DFT results

Formula  Space group  Case  observed  Theory  Remark  Result
tetragonal HgNa2O2  I4/mmm, #139  5 GPa  -  PBEsol  -  change in volume -8.564 %
rhombohedral F3Ge  R-3, #148  -  -  r2SCAN+rVV10  -  density 4.16 g/cm³; cohesive energy 4.13 eV/atom
rhombohedral KO2Rh  R-3m, #166  -  -  PBE  -  mean electron mass 1.07 m_e
GeSi3  P3m1  -  -  PBEsol  -  elastic constant C33 200.7 GPa; elastic constant C44 46.10 GPa; Poisson's ratio (Hill average) 0.226; Vickers hardness (empirical estimate) 8.849 GPa; longitudinal speed of sound in a polycrystal 7.239 km/s; transverse speed of sound in a polycrystal 4.305 km/s
rhombohedral ordered In0.5Al1.5O3  R3, #146  N dopant on an O site (3-fold site), x_N = 16.7%  -  PBE+D3  -  net spin moment of the cell 1 μB; largest spin moment on one atom 0.277 μB
H in a dilute Cu–Y alloy (2000 ppm Y) at 300 °C  -  -  -  VASP (PBEsol)  -  migration barrier 0.410 eV; trap's binding energy 0.0872 eV; log10 of the apparent Sieverts' constant in mol/(m³ Pa^½) -2.89; log10 of the permeability in mol/(m s Pa^½) -12.79
monoclinic Ge8Rh3Ru3  C2, #5  -  -  LDA  -  net moment 0.0 μB/atom
tetragonal OsTa  P4/mmm, #123  -  -  PBE  -  density 18.96 g/cm³; energy above competing phases 21 meV/atom; cohesive energy 8.52 eV/atom; states at Fermi level 0.87 per eV per atom
monoclinic Sb5Te4  C2/m, #12  -  -  r2SCAN, from the optical spectrum  -  plasma energy of the free electrons 3.26 eV
delafossite copper aluminum dioxide  R-3m, #166  8 GPa  CuAlO2 (delafossite, R-3m) at ambient pressure: highest zone-centre phonon 767 cm⁻¹ (powder, Raman spectroscopy)  PET-OMAD-S (machine-learned potential)  without LO-TO splitting  top optical phonon 782 cm-1
trigonal CaP2Pb2  P-3m1, #164  -  -  PBEsol  -  energy of formation -0.5 eV/atom
antifluorite disodium selenide  -  -  a = 6.823 Å (antifluorite), density 2.625 g/cm³ (C1)  PBEsol  -  lattice constant a 6.779 Å; density 2.664 g/cm³; mean distance to the nearest neighbour 2.935 Å